When β-Y2Si2O7 [C2/m] (-1% biaxial strain in the (001) plane) is calculated with r2SCAN, the softest optical mode frequency at q = 0 (negative if unstable) is 113.5 1/cm, the direction-averaged optical dielectric constant is 3.059 and the long-wavelength index of refraction (isotropic average) is 1.749. In experiments on unstrained Y2Si2O7 (phase not stated), the refractive index is 1.731 (at 589 nm, least principal value).
When BaSrPF [P4/nmm] is calculated with r2SCAN+D4, the softest optical mode frequency at q = 0 (negative if unstable) is 32.58 1/cm, the direction-averaged optical dielectric constant is 5.420 and the long-wavelength index of refraction (isotropic average) is 2.328.
When HfZr2MoN4 [Pmmm] is calculated with SevenNet-l3i5 (machine-learned potential), the softest optical mode frequency at q = 0 (negative if unstable) is -107.7 1/cm.
We ran LDA on NiAs-type TiS (+1.5% shear strain between [11-20] and [1-100]) and found that its softest optical mode frequency at q = 0 (negative if unstable) is 261.1 1/cm.
When Ca₃GaN [Pm3̄m] is calculated with rev-vdW-DF2, the softest optical mode frequency at q = 0 (negative if unstable) is 102.1 1/cm.
We ran r2SCAN on Ga₂BiPO₈ [Cmmm] and found that its softest optical mode frequency at q = 0 (negative if unstable) is 106.2 1/cm.
When H₂SO₄ [C2/c] (at 6 GPa) is calculated with HSE06+D3(BJ), the softest optical mode frequency at q = 0 (negative if unstable) is 51.24 1/cm.
We ran optPBE-vdW on w-BN [P63mc] (+3.38% shear strain between [1-100] and [11-20]) and found that its softest optical mode frequency at q = 0 (negative if unstable) is 472.0 1/cm.
We ran r2SCAN on CsSrIrH6 [F-43m] and found that its softest optical mode frequency at q = 0 (negative if unstable) is 67.12 1/cm, its direction-averaged optical dielectric constant is 3.363, its long-wavelength index of refraction (isotropic average) is 1.834 and its optical anisotropy Δn (ne − no) is 0.000.
When ZnGeN₂ [I4̄2d] is calculated with N12, the softest optical mode frequency at q = 0 (negative if unstable) is 180.1 1/cm, the direction-averaged optical dielectric constant is 5.652 and the long-wavelength index of refraction (isotropic average) is 2.377. As measured, ZnGeN2 (alloy, P63mc) has a refractive index of 2.35 (film, at 632.8 nm, rutile prism coupling).
We ran MEAM (force field) on Mn₄Fe [I4/m] (remark: doubtful: it relaxed to a cell whose proportions differ from the given one's by over 8%) and found that its softest optical mode frequency at q = 0 (negative if unstable) is 158.4 1/cm.
We ran r2SCAN+D3(BJ) on gray As [R3̄m] (-3% uniaxial strain along [11-20], other dimensions held) and found that its softest optical mode frequency at q = 0 (negative if unstable) is 180.8 1/cm.
We ran r2SCAN on CaMg₅Se₆ [C2/m] (-0.5% biaxial strain in the (100) plane) and found that its softest optical mode frequency at q = 0 (negative if unstable) is 96.39 1/cm, its direction-averaged optical dielectric constant is 5.692 and its long-wavelength index of refraction (isotropic average) is 2.386.
We ran HSE06 on WPtAg [P4/nmm] (-2.4% biaxial strain in the (001) plane) and found that its softest optical mode frequency at q = 0 (negative if unstable) is 42.75 1/cm.
When 1T-PtTe₂ is calculated with PBEsol, the softest optical mode frequency at q = 0 (negative if unstable) is 105.6 1/cm.
We ran r2SCAN on MgHg4Se4Te [I-4m2] (+1.2% biaxial strain in the (001) plane) and found that its softest optical mode frequency at q = 0 (negative if unstable) is 11.86 1/cm.
When ThO2 [Fm-3m] (at 9 GPa) is calculated with PBEsol, the softest optical mode frequency at q = 0 (negative if unstable) is 316.6 1/cm, the directionally averaged lattice thermal conductivity κL at 300 K is 30.97 W/(m K) and the Tr(κL)/3 at 300 K with zero isotopic mass variance is 31.01 W/(m K). In the lab, ThO2 (Fm-3m) at ambient pressure shows a thermal conductivity of 13 W/(m K) (300 K, density 9110 kg/m3).
We ran PBEsol on NbHfCN [I4̄m2] and found that its softest optical mode frequency at q = 0 (negative if unstable) is 144.2 1/cm.
We ran PBEsol on K4H2ClBr [P2/m] (at 6 GPa) and found that its softest optical mode frequency at q = 0 (negative if unstable) is 46.65 1/cm.
When Ca2Mg2SiGe [Pmc21] (on the lattice of Sr2Mg2SiGe) is calculated with r2SCAN, the softest optical mode frequency at q = 0 (negative if unstable) is 94.51 1/cm.
We ran MACE-MPA-0 (machine-learned potential) on ZrTa₂W₃ [P2/m] and found that its softest optical mode frequency at q = 0 (negative if unstable) is 85.10 1/cm.
When Li₂CdZnSb₂ [R3m] is calculated with PET-MAD-S 1.6 (machine-learned potential), the softest optical mode frequency at q = 0 (negative if unstable) is 41.29 1/cm, the directionally averaged lattice thermal conductivity κL at 300 K is 3.662 W/(m K), the 300 K lattice thermal conductivity (LTC) transverse to the c axis is 3.843 W/(m K), the κL along the c axis at 300 K is 3.299 W/(m K) and the Tr(κL)/3 at 300 K with zero isotopic mass variance is 3.699 W/(m K).
We ran r2SCAN+D3(BJ) on Rb₂Pd₃Se₄ [Fmmm] and found that its softest optical mode frequency at q = 0 (negative if unstable) is 60.89 1/cm.
We ran PBEsol on FrAlS₂ [C2/c] (on the lattice of FrGaS2) and found that its softest optical mode frequency at q = 0 (negative if unstable) is 27.81 1/cm, its direction-averaged optical dielectric constant is 3.735 and its long-wavelength index of refraction (isotropic average) is 1.933.